Computed values

HSE predicts that a missing Se atom in AlZn$_2$AgSe$_4$ (#121) has a (+2/0) defect level above the top of the valence band of 0.99 eV and a (+2/0) defect level below the bottom of the conduction band of 1.22 eV. r²SCAN gives Ag2 Be1 Ge1 S4 (I$\bar{4}$, No. 82) (at 300 K) a median MFP of heat-carrying phonons of 13 nm, a median heat-carrier speed of 1.6 km/s and a median relaxation time of heat-carrying phonons of 7.8 ps. r²SCAN predicts that La$_2$O$_6$S (#15) (at 600 K) has a lattice contribution to the thermal conductivity along a within one grain of size 100 nm of 1.2 W/m·K, a κ$_L$ ∥ b (within one 100 nm grain) of 1.9 W/m·K and a κ$_L$ along c in a single 100 nm grain of 2.0 W/m·K. r²SCAN predicts that In$_9$Au$_4$Nd$_{11}$ (#65) has a rigidity modulus of 29 GPa and an E-modulus of 75 GPa. LMBJ gives zinc blende GaSb a computed smallest direct gap of 0.779 eV. In the lab, it shows a band gap of 0.81 eV (zincblende, 4 K). r²SCAN gives WTiB$_4$ (#71) a Ti 3d orbital occupancy per atom of 2.9, an occupied Ti 3d band center relative to the Fermi level of -3.90 eV, a W 5d orbital occupancy per atom of 4.9, an occupied W 5d band center relative to the Fermi level of -4.75 eV, a B 2p orbital occupancy per atom of 2.6 and an occupied B 2p band center relative to the Fermi level of -6.58 eV. r²SCAN predicts that cubic Laves phase Fe$_2$Gd has a formation energy from the elements of 0.00 eV/atom. In the lab, it shows a formation enthalpy of -35 kJ/mol (at 298 K, by solution calorimetry). HSE06+D3(BJ) gives Zr$_2$Hf$_2$Se$_7$Te (#8) (at 3 GPa) a computed band gap of 0.00 eV. r²SCAN+rVV10 predicts that HgAlTeI (P3m1) has an Al-site V$_{zz}$ of -1.58 ×10²¹ V/m², a quadrupole asymmetry parameter for aluminum of 0.00, a magnitude of e²qQ/h at the Al site of 5.59 MHz, a maximum aluminum nuclear quadrupole resonance (NQR) frequency of 1.68 MHz, a Te-site V$_{zz}$ of -17.9 ×10²¹ V/m² and a quadrupole asymmetry parameter for tellurium of 0.00. mBJ predicts that YInSc$_2$N$_4$ (#99) has a CBM effective mass of 0.41 m_e. optB86b-vdW predicts that BiZnCa (#139) has a formation energy from the elements of -0.43 eV/atom. SCAN gives InScSe$_2$ (#166) a computed largest gap near E$_F$ of 0.425 eV and a computed HOMO-LUMO energy gap ΔE$_{HL}$ of 0.425 eV. HSE predicts that Cs$_2$CmF$_6$ (#164) has a computed minimum direct band gap of 2.55 eV and a computed E$_g$^SOC of 2.44 eV. r²SCAN predicts that ZnCd$_2$BeTe$_4$ (#160) has a lowest zone-centre optic mode frequency (negative when imaginary) of 27.03 cm⁻¹, an average electronic part of the relative permittivity of 7.488 and a mean long-wavelength refractive index of 2.736. mBJ gives tetragonal TiSnO$_3$ a strong-absorption onset (α = 10 μm⁻¹) of 2.806 eV, an optical reflectivity at a wavelength of 589 nm of 18.98 %, a refractive index n (λ = 589 nm) of 2.544, an extinction coefficient at 589 nm of 0.000, a refractive index n (λ = 193 nm) of 2.576 and an extinction coefficient at 193 nm of 1.505. r²SCAN+rVV10 and r²SCAN predicts that Sr2AlSbTe5 (Cmc21) (remark: signs depend on the cell's orientation) has an e15 coefficient of 0.72 C/m2, an e24 coefficient of -0.04 C/m2, an e31 coefficient of 0.23 C/m2, an e32 coefficient of 0.66 C/m2 and an e33 coefficient of -0.26 C/m2. r²SCAN+U+rVV10 gives MnCl$_2$ (#164) an in-plane (ab) electron effective mass of 1.2 m_e. r²SCAN with spin–orbit coupling gives mobile holes (h⁺) in YLaO$_3$ (#74) a Seebeck coefficient (1e+18 cm⁻³ doping, 300 K) of 562 μV/K, a Seebeck coefficient (1e+19 cm⁻³ doping, 300 K) of 366 μV/K, a Seebeck coefficient (1e+20 cm⁻³ doping, 300 K) of 193 μV/K and a Seebeck coefficient (1e+21 cm⁻³ doping, 300 K) of 108 μV/K. r²SCAN+U+rVV10 predicts that Al$_2$MnI$_6$Cl$_2$ (#12) has a CBM effective mass of 12.00 m_e. r²SCAN predicts that Dy$_2$TbK$_3$O$_6$ (#12) has an avg. Bader charge (K) of 0.81 e, an avg. Bader charge (Tb) of 2.11 e, an avg. Bader charge (Dy) of 2.11 e and an avg. Bader charge (O) of -1.46 e. PET-OMat-S (machine-learned potential) gives Ag$_2$NiRu (#225) a lowest zone-centre optic mode frequency (negative when imaginary) of 109.6 cm⁻¹. HSE gives a defect pair of a La substitutional on Hf and a Lu substitutional on Hf in monoclinic HfO$_2$ (#14) (remark: the host may rearrange around La_Hf–Lu_Hf(+2); the host may rearrange around La_Hf(+2)) a complex binding energy (isolated defects minus complex) for Fermi level at the host's own trapped hole's level of 1.07 eV. HSE gives CsTlTcFCl5 (P4mm) (remark: doubtful: it includes the strain energy of another functional's geometry) an energy relative to the ordered Imm2 structure of -5.087 meV per atom. r²SCAN gives GdCu2O4 (C2/c) an orientation-averaged linear expansion coefficient α(300 K) of 6.9 10⁻⁶/K, a mean α$_L$ (300–1000 K) of 8.2 10⁻⁶/K, a fully quasi-harmonic thermal expansion coefficient at 300 K of 7.0 10⁻⁶/K, an average Gruneisen parameter at 300 K of 1.15, a thermal pressure coefficient at 300 K of 3.4 MPa/K and a ΔV$_{ZP}$/V$_{static}$ of 0.67 % of volume. r²SCAN predicts that Ta4SiC2As (P-6m2) has a mean Bader basin volume V$_{Bader}$ of Ta of 12.6 Å^3, a mean Bader basin volume V$_{Bader}$ of Si of 18.3 Å^3, a mean Bader basin volume V$_{Bader}$ of C of 11.6 Å^3 and a mean Bader basin volume V$_{Bader}$ of As of 19.7 Å^3. HSE gives hexagonal ZnSe a computed band gap of 2.48 eV. In experiments on it, the band gap is 2.8 eV (wurtzite, 300 K, direct). GGA-PBEsol predicts that CaMg3O4 (Cmmm) has a computed largest gap near E$_F$ of 4.043 eV and a computed HOMO-LUMO energy gap ΔE$_{HL}$ of 4.043 eV. HSE06 with r²SCAN's spin-orbit shift predicts that PtSSe on HgI2 has a computed E$_g$(bottom layer) of 2.56 eV and a computed E$_g$(top layer) of 2.11 eV. r²SCAN predicts that FeMnP$_2$ (#31) has a d ln M/d ln V of 3.18 and a B of 92.5 GPa. r²SCAN+rVV10 with HSE06 band edges gives P4/mmm PdHg(111) on Pnma YF3(010) (remark: this method failed a lab check: a barrier's change between two metals on one substrate) an electron barrier height of 3.63 eV and a hole barrier height of 6.68 eV. r²SCAN predicts that IrCoBaAs$_2$ (#119) has a ρλ product along the least favorable axis of 35.1 ×10⁻¹⁶ Ω m². r²SCAN+rVV10 with HSE06 band edges predicts that a missing H atom in C$_{18}$H$_6$F$_6$N$_2$O$_4$ (#14) (site 4e at 0.23 0.73 0.07) (remark: further charges may be stable) has a number of singly occupied orbitals in the 0 charge state of 1.